Calculated properties

DFT-LDA run on Al₃PAs₂ (P3m1), (101̄0)-plane biaxial strain: -2% finished: mean electron mass = 0.32 m_e
r2SCAN meta-GGA run on Na₄O(SO₄) (I4̄) finished: hole self-trapping energy = 0.70 eV, depth of the self-trapped hole's level = 1.58 eV
r2SCAN meta-GGA run on ReBe₄Si (F4̄3m) finished: energy of formation = -0.18 eV/atom
r2SCAN+rVV10 run on CsMnSb2 (I4/mmm) finished: density = 5.23 g/cm³, energy above competing phases = 54 meV/atom, cohesive energy = 2.83 eV/atom, states at Fermi level = 0.40 per eV per atom
GGA-PBEsol run on PdTe₂ (P3̄m1), under uniaxial strain of -4.5% in the [112̄0] direction, other dimensions fixed finished: phonon-limited resistivity at 300 K = 13.9 μΩ cm; vs measured: unstrained PdTe2 (P-3m1): resistivity 23 μΩ cm (single crystal, 295 K, electrical transport)
r2SCAN+rVV10 run on MoTe₂, free-standing 2D crystal, two monolayers stacked with a 180° twist, tellurium over hollow sites finished: calculated smallest direct gap = 1.185 eV
PBE+D3(BJ) run on CdSn2ZnO4 (P4mm) finished: hole mass (harmonic mean over directions) = 0.681 m_e
GGA-PBEsol run on TiSi3C4 (P3m1) finished: volume = 11.0 Å³/atom
DFT-LDA run on CdPbS₂ (P4̄m2) finished: calculated smallest direct gap = 1.195 eV
r2SCAN meta-GGA run on PdS2O7 (P21/c) finished: volume = 13.2 Å³/atom
DFT-LDA run on Heusler LiAg₂Sn finished: energy of formation = -0.26 eV/atom
GGA-PBEsol run on ZrSi₃O₈ (C2/m) finished: energy of formation = -2.85 eV/atom
Boltzmann equation in PET-OMAD, on a structure that the potential relaxed and DFT didn't run on Ba₂As₃P₄Br (P2₁/m), temperature: 300 finished: mean lattice thermal conductivity at 300 K by the Boltzmann equation in a learned potential = 0.50 W/(m K), lattice thermal conductivity in its best direction at 300 K by the Boltzmann equation in a learned potential = 0.50 W/(m K), lattice thermal conductivity in its worst direction at 300 K by the Boltzmann equation in a learned potential = 0.49 W/(m K), ratio of the best direction's lattice thermal conductivity to the worst's at 300 K by the Boltzmann equation in a learned potential = 1.02, mean lattice thermal conductivity with one isotope of each element at 300 K by the Boltzmann equation in a learned potential = 0.50 W/(m K), mean width of the phonons, as a share of their frequency, at 300 K by the Boltzmann equation in a learned potential = 4.0 %
PBE hop and exchange barriers with kinetic Monte Carlo run on Cu on Rh(100) (substrate temperature 400 K, deposition rate 0.03 ML/s) finished: atoms swapped into the seed = 0.0 %
r2SCAN meta-GGA run on Ba₂AcBiO₆ (Fm3̄m) finished: density = 7.41 g/cm³, energy above competing phases = 50 meV/atom, cohesive energy = 5.20 eV/atom
r2SCANh run on Ra₂AcTaO₆ (P1) finished: volume = 17.7 Å³/atom